{"compound": "Rb2NdScSe4", "space_group": "R-3m", "method": "r2SCAN+rVV10", "volume [Å3/atom]": 30.0}
{"compound": "tetragonal ScNbH₄", "space_group": "P4/mmm", "method": "r2SCAN meta-GGA", "volume [Å3/atom]": 8.3}
{"compound": "Rb2PuCl6", "space_group": "P63mc", "method": "r2SCAN+rVV10", "volume [Å3/atom]": 29.6, "measured": "volume 31.11 Å³/atom (diffraction)"}
{"compound": "wurtzite ZnTe", "space_group": "P63mc", "system": "+2.4% uniaxial strain along [0001]", "method": "PET-OMAD-S+D3(BJ) (machine-learned potential)", "volume [Å3/atom]": 27.3, "measured": "unstrained ZnTe (P63mc): volume 27.59 Å³/atom (diffraction)"}
{"compound": "orthorhombic DySI", "space_group": "Pmmn", "method": "r2SCAN meta-GGA", "volume [Å3/atom]": 35.9}
{"compound": "Ge2Sb2Te5", "space_group": "R3m", "method": "rev-vdW-DF2", "volume [Å3/atom]": 30.7}
{"compound": "trigonal ordered Cd₀.₅Zn₀.₅Se", "space_group": "P3m1", "method": "DFT (PBEsol)", "volume [Å3/atom]": 25.2}
{"compound": "tetragonal Cu₃Ga₅As₂Se₆", "space_group": "P4̄2m", "method": "HSE06 hybrid DFT", "volume [Å3/atom]": 22.4}